Simulation summary

CHGNet 0.3.0 (machine-learned potential) gives rutile germania (ε_biax = -1.2% in the (001) plane) an atomic volume of 9.6 A^3/atom. Experimentally, unstrained GeO2 (P42/mnm) has a volume of 9.22 Å³/atom (diffraction).
r2SCAN meta-GGA predicts that rhombohedral BaLaMn2O6 (R32, no. 155) has an atomic volume of 11.9 A^3/atom.
r2SCAN meta-GGA gives orthorhombic BaCdO2 (Cmcm, no. 63) an atomic volume of 20.2 A^3/atom. Experimentally, BaCdO2 (Pnma) has a volume of 16.86 Å³/atom (diffraction).
DFT-LDA predicts that B2AsSb (P-4m2) (-1.5% biaxial strain in the (001) plane) has an atomic volume of 14.9 A^3/atom.